{"formula": "AlN", "xc": "optB86b-vdW", "rigidity modulus μ of the isotropic aggregate [GPa]": 122, "tensile modulus (isotropic) [GPa]": 303, "orientation-averaged Poisson's ratio": 0.245, "C11 [GPa]": 380, "C12 [GPa]": 133, "C13 [GPa]": 101, "experiment": "shear modulus = 128 GPa (isotropic average), Young's modulus = 345 GPa (hexagonal), Poisson's ratio = 0.237 (isotropic average of measured elastic constants), C11 = 410.5 GPa (single crystal, ultrasonic pulse-echo), C12 = 148.5 GPa (single crystal, 300 K), C13 = 99 GPa (wurtzite, 298 K)"}
{"formula": "KTP-type TlTiO(PO4)", "xc": "r2SCAN", "P 3p orbital occupancy per atom": 1.0, "phosphorus 3p band centre (filled states only, valence band top at zero) [eV]": -5.49, "O 2p orbital occupancy per atom": 4.9, "oxygen 2p band centre (filled states only, valence band top at zero) [eV]": -2.95}
{"formula": "HfZrSi", "sg": "Fmmm", "xc": "r2SCAN", "volume [Å³ per atom]": 18.9}
{"formula": "Fe5Si3O12", "sg": "Cc", "xc": "r²SCAN+U", "hull distance [meV/atom]": 42, "mass per unit volume [g/cm3]": 4.55}